{"compound": "Heusler AlRu2Nb", "method": "DFT-PBEsol", "bulk elastic modulus [GPa]": 249}
{"compound": "CoTiGe", "space_group": "P63mc", "method": "DFT-r2SCAN", "E_f [eV/atom]": -0.52}
{"compound": "NaEuSiO4", "space_group": "Pnma", "method": "DFT-r2SCAN", "energy above hull (E_hull) [meV per atom]": 0.0, "cohesive energy per atom [eV/atom]": 5.69, "theoretical density [g/cm³]": 4.67}
{"compound": "NiFe2B2", "space_group": "P4/mbm", "method": "SevenNet-0 (machine-learned potential)", "bulk elastic modulus [GPa]": 259}
{"compound": "Ba5TeSe4", "space_group": "Immm", "method": "DFT-r2SCAN", "frequency of the lowest Γ-point optical mode (negative values denote imaginary frequencies) [cm⁻¹]": 46.48, "mean clamped-ion dielectric constant": 4.885, "long-wavelength index of refraction (isotropic average)": 2.210}
{"compound": "IrBaGe3(100) slab", "space_group": "I4mm", "system": "top layer IrBaGe3, then IrBaGe3", "method": "DFT-r2SCAN", "work function φ [eV]": 3.59}
{"compound": "In2Tl3KI6", "space_group": "C2/m", "method": "DFT-HSE06", "computed electronic band gap [eV]": 2.43}
{"compound": "Al4C2SeS", "space_group": "I-4", "system": "N_Se defect", "method": "r²SCAN with HSE06 band edges", "remark": "further charges may be stable", "ε(1-/0) − Ev [eV]": 0.42, "Ec − ε(1-/0) [eV]": 1.87}
{"compound": "AgAsTeO6", "space_group": "P-31c", "method": "DFT-r2SCAN", "Frohlich constant for electrons": 1.45, "electron-polaron binding energy Eb [meV]": 76, "electron polaron mass [m_0]": 0.46, "valence-band Fröhlich constant": 3.43, "binding energy of the hole polaron [meV]": 190}
{"compound": "half-Heusler BiPdLa", "method": "MS-B86bl", "E_f [eV/atom]": -1.06}
{"compound": "InTaS2", "space_group": "P-6m2", "method": "DFT-r2SCAN", "rms thermal displacement of In atoms parallel to c at 298 K [Å]": 0.122, "root-mean-square displacement of indium perpendicular to the c axis at 298 K [Å]": 0.190, "rms thermal displacement of Ta atoms parallel to c at 298 K [Å]": 0.071, "root-mean-square displacement of tantalum perpendicular to the c axis at 298 K [Å]": 0.066, "rms thermal displacement of S atoms parallel to c at 298 K [Å]": 0.077, "root-mean-square displacement of sulfur perpendicular to the c axis at 298 K [Å]": 0.076}
{"compound": "Al(110) [Fm-3m] grown on Pt2Si(112) [I4/mmm], fit 3", "method": "r²SCAN+rVV10", "work of separation per unit area [J/m²]": 3.05, "shortest nearest-neighbor distance across the interface [Å]": 2.46, "Φ(Al) − Φ(Pt2Si) [eV]": -1.11}
{"compound": "InNa2KCl6", "space_group": "R-3", "method": "PET-OMAD-S+D3(BJ) (machine-learned potential)", "frequency of the lowest Γ-point optical mode (negative values denote imaginary frequencies) [cm⁻¹]": 61.00}
{"compound": "Zn4SiGe3O12", "space_group": "Cm", "system": "+3% biaxial strain in the (010) plane", "method": "DFT-PBEsol", "average volume per atom [Å3/atom]": 13.9}
{"compound": "Sr2Ca3P4", "space_group": "P21/c", "method": "DFT-r2SCAN", "E(VB) − E(VB−1) [eV]": 0.00}
{"compound": "HgCu2GeSe2Te2(110) slab", "space_group": "Fmm2", "system": "8.9 Å film", "method": "r²SCAN+SOC", "remark": "doubtful: it includes the strain energy of another functional's geometry", "surface energy per unit area [J/m²]": 0.47}
{"compound": "wolframite-type MoNiO4", "space_group": "P2/c", "experiment": "MoNiO4 (C2/m): ordered moment 1.45 μB (for Ni, 1.5 K, neutron powder diffraction)", "method": "DFT-r2SCAN", "maximum site-projected spin moment [Bohr magnetons]": 1.638}
{"compound": "Pb3Pu", "space_group": "Pm-3m", "method": "DFT-r2SCAN", "E_f [eV/atom]": -0.35}
{"compound": "MgSrH4", "space_group": "Cmc21", "method": "DFT-r2SCAN", "E_f [eV/atom]": -0.49}
{"compound": "SnAl4SiSe2", "space_group": "I-4", "method": "DFT-PBEsol", "frequency of the lowest Γ-point optical mode (negative values denote imaginary frequencies) [cm⁻¹]": 73.00}
{"compound": "SrMg6Ga4", "space_group": "P-6m2", "method": "DFT-r2SCAN", "number of 4s electrons per gallium atom in filled states": 1.6, "EF-referenced center of mass of the occupied Ga 4s partial DOS [eV]": -6.34, "number of 4p electrons per gallium atom in filled states": 3.4, "EF-referenced center of mass of the occupied Ga 4p partial DOS [eV]": -2.33}
{"compound": "AlCuRhNi", "space_group": "F-43m", "method": "DFT-r2SCAN", "mean atoms-in-molecules (AIM) charge on Ni [e]": -0.54, "mean atoms-in-molecules (AIM) charge on Rh [e]": -1.48, "mean atoms-in-molecules (AIM) charge on Cu [e]": 0.07, "mean atoms-in-molecules (AIM) charge on Al [e]": 1.94}
{"compound": "Ga6Zn2Cu", "space_group": "R3", "method": "DFT-r2SCAN", "intensity reflection coefficient at 450 nm [%]": 85, "intensity reflection coefficient at 550 nm [%]": 86, "intensity reflection coefficient at 633 nm [%]": 86, "intensity reflection coefficient at 650 nm [%]": 87}
{"compound": "LaB4C4", "space_group": "P-6m2", "system": "+2.4% biaxial strain in the (0001) plane", "method": "DFT (LDA)", "average DOS within approximately ±0.2 eV of the Fermi level [states/eV per atom]": 0.442, "energy difference ΔE with respect to the unstrained lattice [meV per atom]": 23.93, "average in-plane stress (σxx + σyy)/2 (tensile > 0) [GPa]": 12.25}
{"compound": "ReTi2V9", "space_group": "Cmmm", "system": "+1% biaxial strain in the (010) plane", "method": "DFT-PBEsol", "frequency of the lowest Γ-point optical mode (negative values denote imaginary frequencies) [cm⁻¹]": 134.4}
{"compound": "Y4Sr3Te8", "space_group": "C2/m", "method": "r²SCAN+rVV10", "Sr 4d projected DOS at the Fermi level (states/eV per Sr atom)": 0.22, "Y 4d projected DOS at the Fermi level (states/eV per Y atom)": 0.79, "Te 5s projected DOS at the Fermi level (states/eV per Te atom)": 0.003, "Te 5p projected DOS at the Fermi level (states/eV per Te atom)": 0.047}
{"compound": "Fd-3m LiGa(110) on R3m GeTe(11-20)", "method": "r²SCAN+rVV10", "remark": "this method failed a lab check: work of separation", "work of separation per unit area [J/m²]": 1.04}
{"compound": "ZnNiFe2C", "space_group": "P4/mmm", "method": "DFT-PBEsol", "elastic constant C33 [GPa]": 372.6, "elastic constant C44 [GPa]": 66.22, "maximum site-projected spin moment [Bohr magnetons]": 1.354, "polycrystalline Poisson's ratio ν (Hill average)": 0.307, "longitudinal sound velocity vl (polycrystalline) [km/s]": 6.586, "speed of sound (shear waves, polycrystal) [km/s]": 3.475}
{"compound": "Mg4RhZn", "space_group": "I4/mcm", "method": "DFT-r2SCAN", "intensity reflection coefficient at 450 nm [%]": 59, "intensity reflection coefficient at 550 nm [%]": 67, "intensity reflection coefficient at 633 nm [%]": 71, "intensity reflection coefficient at 650 nm [%]": 71}
{"compound": "RbLiCe2S4", "space_group": "Cmcm", "system": "at 600 K", "method": "r²SCAN+rVV10", "median heat-carrier MFP [nm]": 19, "thermal-conductivity-weighted median phonon group velocity [km/s]": 2.2, "median relaxation time of heat-carrying phonons [ps]": 7.8}
{"compound": "Sc4Si7", "space_group": "P-6m2", "system": "wavelength: 633, thickness: 10", "method": "DFT-PBEsol", "lowest plasma energy ħω_p over all polarisations [eV]": 2.61, "intermediate principal plasma energy normalized to the largest": 1, "R at 633 nm [%]": 60, "−ε′/ε″ (633 nm)": 0.04, "L*": 82, "CIELAB a*": 0.00}
{"compound": "Si19Te8", "space_group": "R3c", "method": "DFT-r2SCAN", "average volume per atom [Å3/atom]": 21.7}